r2SCAN+rVV10 predicts that Fr2KSbI6 (Fm-3m) has an electron density-of-states effective mass of 1.1 m_e, a conduction-band effective DOS at room temperature of 2.8e+19 cm^-3, an energy of the next conduction band above the lowest one of 0.61 eV, a mh* of 3.2 m_e, a density of states effective mass of holes of 13 m_e and an effective density of states at the valence band edge at room temperature of 1.2e+21 cm^-3.
r2SCAN+rVV10 gives H substituting for O (next to 1 Ni) in Ba3NiO4 (R-3c) (1 in 16) a cell spin magnetic moment of 7 μ_B and a largest on-site spin moment of 1.390 μ_B.
r2SCAN gives Sr2SiF8 (C2/m) an energy above the hull (EAH) of 37 meV per atom, an E_coh per atom of 5.28 eV/atom and a crystallographic density Dx of 3.80 g/cm3.
r2SCAN gives Ba3LaRu2O9 (P63/mmc) (remark: has imaginary modes; without LO-TO splitting) a maximum zone-center phonon frequency (no LO-TO splitting) of 778 1/cm.
r2SCAN predicts that LaCoRhSn₂ (P4/nmm, tetragonal) has a N(EF) including spin-orbit coupling of 0.52 per eV per atom.
r2SCAN+U predicts that iron oxyfluoride (Pmn2₁, orthorhombic) has a VB1–VB2 splitting in the spin channel of the VBM of 0.07 eV.
r2SCAN+D4 predicts that α-tetrathiafulvalene (C6H4S4) (P21/c) (+0.5% biaxial strain in the (001) plane) has a V/N of 14 Å^3/atom. In experiments on unstrained C6H4S4 (P21/c), the volume is 13.85 Å³/atom (98 K, diffraction).
G0W0+BSE gives CaClI (C2/m, monoclinic) an Eb (lowest direct exciton) of 1.035 eV, an excitation energy of the lowest-lying bright excitonic state of 5.901 eV and a RI at 589 nm (incl. excitons) of 1.845.
r2SCAN gives Sc5O6 (C2/m) a Fermi-surface variation of the superconducting energy gap Δ calculated with r2SCAN of 36 %, an intrinsic coherence length ξ0 from r²SCAN of 74 nm, a defect-free London length λL with the r2SCAN functional of 54 nm, a λ⟨ω²⟩ (r2SCAN) of 917 meV² and an ωln of 35.3 meV.
r2SCAN+rVV10 gives C₃H₉NO₃S (P2₁2₁2₁, orthorhombic) an energy above the hull (EAH) of 128 meV per atom, an E_coh per atom of 4.10 eV/atom and a crystallographic density Dx of 1.65 g/cm3.
r2SCAN+rVV10 with HSE06 band edges predicts that an Al antisite on the Cu site in copper(I) tetrabromoaluminate (P4̄2c, tetragonal) (remark: further charges may be stable) has an emission FWHM at room temperature for electron capture in charge state +2 of 0.59 eV.
LDA predicts that silicon disulfide (P3₂21, trigonal) has a lowest zone-center optical phonon frequency (negative if imaginary) of 60.88 1/cm, an orientationally averaged electronic relative permittivity εr,∞ of 6.584, a n∞ (orientational average) of 2.566 and a birefringence n∥ − n⊥ relative to the optic axis of 0.181.
r2SCAN predicts that SrMg₂N₂ (P3̄m1, trigonal) has an E_f of -0.9 eV/atom.
PBEsol predicts that O-site P (next to 2 Ca and 3 In) in calcium indate (Cmcm, orthorhombic) (1 in 16) has a ΔE_sub of 6.1 eV.
r2SCAN+rVV10 gives Rb₃CeBi₂Te₆ (C2/m, monoclinic) a largest sphere-integrated spin magnetisation of 1.05 μ_B.
r2SCAN shifted to the HSE06 gap gives RaBeH₄ (Ama2, orthorhombic) a refractive index n (λ → ∞) of 1.81, a high-frequency relative permittivity of 3.27, an index of refraction n for 589 nm light of 1.85, a long-wavelength refractive-index anisotropy of 0.030, an optical anisotropy Δn (589 nm) of 0.032 and an Abbe number of 27.
r2SCAN+U gives Li2CrF6 (P21/c) (at 300 K) a 50% thermal conductivity accumulation frequency of 78 1/cm and a 90% thermal conductivity accumulation frequency of 219 1/cm.
r2SCAN gives Zr₅Co₄ (C2/m, monoclinic) a shear modulus μ of 22.8 GPa, a modulus of elasticity of 64.5 GPa, a Poisson's ratio of 0.42, a crystallographic density Dx of 7.48 g/cm3, a bulk modulus (K) of 128 GPa and an elastic anisotropy index Aᵁ of 1.6.
r2SCAN predicts that Y8GeAs3Se4 (R-3m) has an electric field gradient (EFG) Vzz at germanium nuclei of 0.69 ×10²¹ V/m², an EFG asymmetry parameter η at the Ge site of 0.00, a Ge quadrupolar coupling constant CQ (absolute value) of 3.25 MHz, a highest zero-field quadrupole resonance frequency of the Ge nuclei of 0.542 MHz, an electric field gradient (EFG) Vzz at arsenic nuclei of 1.34 ×10²¹ V/m² and an EFG asymmetry parameter η at the As site of 0.58.
r2SCAN gives Zr₂NiSi (P2₁/m, monoclinic) an intraband plasma frequency Ωp of 3.3 eV, a root mean square electron velocity on the Fermi surface of 0.31 ×10⁶ m/s, a density of states at the Fermi level for both spins of 0.75 per eV per atom, a λ of 0.53, a transport electron-phonon coupling constant of 0.56 and a phonon energy at which the cumulative transport electron-phonon coupling reaches half its total of 18 meV.
r2SCAN gives BaTiGe₂O₇ (C2, monoclinic) a V/N of 13 Å^3/atom.
r2SCAN gives CaMgRhGe₂ (I4̄m2, tetragonal) (remark: metallic, and in good metals electrons carry most of the heat) a B/G of 2.12, a longitudinal speed of sound of 5.02 km/s, a transverse speed of sound of 2.70 km/s, an average sound velocity of 3.02 km/s, a characteristic Debye temperature Θ of 336 K and a κ_min of 0.81 W m⁻¹ K⁻¹.
HSE06 predicts that half-Heusler TiRhSb(1 0 0) (F4̄3m, cubic) (terminated by TiSb over Rh, from the bulk band edges) has a surface ionization potential of 4.5 eV.
r2SCAN gives the (010) surface of Sc5Ga3 (C2/m) (ending in 2 Sc over Sc) a work function of 3.3 eV.